DFT results

| crystal | symmetry | system | theory | remark | result | experiment |
|---|---|---|---|---|---|---|
| monoclinic CoTiV4O12 | C2, #5 | - | r2SCAN+U | - | number of electrons in occupied 3d states per Co atom 7.1; centroid of the occupied Co 3d PDOS (E_VBM = 0) -3.27 eV; number of electrons in occupied 3d states per Ti atom 1.8; centroid of the occupied Ti 3d PDOS (E_VBM = 0) -4.85 eV; number of electrons in occupied 3d states per V atom 2.9; centroid of the occupied V 3d PDOS (E_VBM = 0) -4.29 eV | - |
| La21Mn8C12Bi7 | Fm-3m | - | r2SCAN+SOC | - | orbital magnetic moment of carbon with spins along [1 −1 −1] -0.003 μ_B; orbital magnetic moment of carbon with spins along [110] -0.002 μ_B | - |
| monoclinic Ba2TaN3 | C2/c, #15 | conduction-band electrons | HSE06+SOC | - | 600 K Seebeck coefficient when doped to 1e+18 carriers per cubic centimeter -602 μV/K; 600 K Seebeck coefficient when doped to 1e+19 carriers per cubic centimeter -404 μV/K; 600 K Seebeck coefficient when doped to 1e+20 carriers per cubic centimeter -213 μV/K; 600 K Seebeck coefficient when doped to 1e+21 carriers per cubic centimeter -80 μV/K | - |
| tetragonal SnTiGe2Te2 | P4mm, #99 | +2.4% uniaxial strain along [001] | PBEsol | - | frequency of the lowest Γ-point optical mode (negative values denote imaginary frequencies) 35.76 cm^-1 | - |
| monoclinic MgCd2O3 | Cc, #9 | at 300 K | r2SCAN | - | κ_L along a 8.7 W/m-K; b-axis lattice thermal conductivity 7.1 W/m-K; κ_L along c 8.6 W/m-K | - |
| tetragonal Sr2Pd4CuGa3 | P-4m2, #115 | zinc-on-palladium substitution (Zn_{Pd}) (site 1 of 3), 12.5% Zn | r2SCAN | - | N(E) within ~0.4 eV of E_F 0.433 states/eV per atom | - |
| cubic V6CoPd | Pm-3, #200 | - | r2SCAN | - | compression modulus 211 GPa | - |
| LaAu2Ge2 | P4/nmm | - | r2SCAN | - | La 5d projected DOS at the Fermi level (states/eV per La atom) 0.44; La 4f projected DOS at the Fermi level (states/eV per La atom) 0.092; Au 5d projected DOS at the Fermi level (states/eV per Au atom) 0.096; Ge 4s projected DOS at the Fermi level (states/eV per Ge atom) 0.038; Ge 4p projected DOS at the Fermi level (states/eV per Ge atom) 0.28 | - |
| tetragonal Sm2MoMn3Si4 | P-4m2, #115 | - | r2SCAN | - | compression modulus 102 GPa | - |
| monoclinic CeTm3S6 | P21/m, #11 | - | r2SCAN | - | elastic stiffness constant C44 39.6 GPa; elastic stiffness constant C55 38.8 GPa; elastic stiffness constant C66 26.1 GPa; elastic stiffness constant C15 0.6 GPa; elastic stiffness constant C25 -0.3 GPa; elastic stiffness constant C35 -10.0 GPa | - |
| tetragonal RbInTe2 | I4/mcm, #140 | - | r2SCAN+SOC | - | thermoelectric power of the undoped crystal at 600 K with density-of-states scattering -960 μV/K; thermoelectric power of the undoped crystal at 900 K with density-of-states scattering -648 μV/K | - |
| tetragonal BiAlO4 | P-421m, #113 | - | r2SCAN | - | formation enthalpy -1.85 eV atom⁻¹ | - |
| rhombohedral ZnGa4As4S | R3m, #160 | vanadium-on-zinc substitution | HSE06 | - | (+/0) CTL above the VBM 0.26 eV; donor ionization energy (+/0) 1.16 eV | - |
| orthorhombic Y4Ir3Ge | Pmm2, #25 | - | r2SCAN | - | imaginary dielectric function ε_2 (interband only) at 0.5 eV 57; imaginary dielectric function ε_2 (interband only) at 0.75 eV 52; imaginary dielectric function ε_2 (interband only) at 1 eV 36; imaginary dielectric function ε_2 (interband only) at 1.25 eV 34; imaginary dielectric function ε_2 (interband only) at 1.5 eV 29; imaginary dielectric function ε_2 (interband only) at 2 eV 24 | - |
| Ni3Ge (110) [Pm-3m] on a GeSe (100) [Pnma] substrate | - | - | r2SCAN+rVV10 with HSE06 band edges | this method failed a lab check: a barrier's change between two metals on one substrate | Φ_Bn 0.34 eV; Φ_Bp 0.99 eV | - |
| orthorhombic NbRhS4 | Pmn21, #31 | - | HSE06 | - | calculated smallest valence-to-conduction band separation at the same k-point 0.85 eV; calculated SOC-corrected band gap 0.84 eV | - |
| GaCrWO6 | P42nm | - | r2SCAN+U | - | in-plane electron effective mass m*_ab 2.6 mₑ; effective mass of electrons along the crystallographic c axis 2.1 mₑ | - |
| F-43m CdS(110) on P212121 BaSiO3(001) | - | - | r2SCAN+rVV10 | - | interface separation energy 0.49 J/m²; closest atomic contact across the interface 2.21 Å; potential step due to the interface dipole 1.79 eV | - |
| orthorhombic Mg3Rh3Zn | Cmmm, #65 | - | r2SCAN | - | G-modulus 49.9 GPa; modulus of elasticity in tension 129 GPa; Poisson's ratio 0.29; mass density 6.56 g/cm^3; incompressibility K 101 GPa; universal elastic anisotropy index 0.10 | - |
| Sc4MgC2Te | P-6m2 | - | r2SCAN | - | nearest-neighbour bond length d(Sc–C) 2.31 Å; nearest-neighbour bond length d(Sc–Te) 2.96 Å; nearest-neighbour bond length d(Sc–Mg) 3.44 Å | - |
| orthorhombic TaGaAl | Cmcm, #63 | - | r2SCAN | - | Al–Al nearest-neighbor distance 2.68 Å; nearest-neighbour bond length d(Ta–Ga) 2.69 Å | - |
| tetragonal MgPt5Ag2 | I4/mmm, #139 | - | r2SCAN | - | small-sphere absorption in water over the 400–700 nm range 14 μm²/μm³; small-sphere absorption in water over the 700–1350 nm range 3.2 μm²/μm³ | - |
| monoclinic PbU2S5 | P21/c, #14 | - | r2SCAN | - | VBM offset between the two spin channels 1.00 eV; conduction band edge splitting ΔE_c between spin channels 0.82 eV | - |
| Y5N | R-3m | - | r2SCAN+D3(BJ)-ATM | - | volume per atom 26.6 Å^3/atom | - |
| C14 YOs2 | P63/mmc | - | MS2 | - | formation enthalpy -0.24 eV atom⁻¹ | formation enthalpy = -74.4 kJ/mol (powder, direct synthesis calorimetry at 1473 K) |
| monoclinic Cs2U2ZrSe6 | C2/m, #12 | - | r2SCAN+rVV10 | - | volume per atom 34.1 Å^3/atom | - |
| NbAu5 | Cmmm | +2% biaxial strain in the (001) plane | HSE06 | - | calculated bandgap energy 0.00 eV | - |
| LaZnGeF | P4/nmm | - | r2SCAN | - | magnitude of the Zn quadrupole coupling constant 6.20 MHz; maximum zinc nuclear quadrupole resonance (NQR) frequency 1.86 MHz; V_zz at the Ge nucleus 2.32 ×10²¹ V/m²; electric field gradient asymmetry η at the germanium nucleus 0.00; magnitude of the Ge quadrupole coupling constant 11.0 MHz; maximum germanium nuclear quadrupole resonance (NQR) frequency 1.83 MHz | - |
| VPdGa2 | P4/mmm | - | r2SCAN | - | real part of the dielectric function at 633 nm 5.0; imaginary part of the relative permittivity at 633 nm 27 | - |
| orthorhombic Sc4PtAu3 | Pmmm, #47 | - | r2SCAN | - | reflectance trough wavelength 470 nm; reflectance at the local minimum of the reflection spectrum 22 % | - |
| nevskite (bismuth monoselenide) | - | - | r2SCAN+SOC | The undoped crystal's own electrons and holes change the coefficient by 10 μV/K or more up to 10²⁰ per cm³ at 300 K, up to 10²⁰ at 600 K and up to 10²¹ at 900 K, and the second set's often at heavier doping and lower temperature too. Those values, of which some even have their sign reversed, hang on the overlap, and on giving electrons and holes the same relaxation time. r2SCAN can close a real gap. HSE06 gives these bands no gap | intrinsic σ/τ at 300 K 7.1 ×10¹⁸ per Ω m s; intrinsic σ/τ at 600 K 12 ×10¹⁸ per Ω m s; intrinsic σ/τ at 900 K 16 ×10¹⁸ per Ω m s | - |
| Y2OS2 | P21/c | electrons | HSE06+SOC | - | 300 K Seebeck coefficient when doped to 1e+18 carriers per cubic centimeter -688 μV/K; 300 K Seebeck coefficient when doped to 1e+19 carriers per cubic centimeter -490 μV/K; 300 K Seebeck coefficient when doped to 1e+20 carriers per cubic centimeter -295 μV/K; 300 K Seebeck coefficient when doped to 1e+21 carriers per cubic centimeter -121 μV/K | - |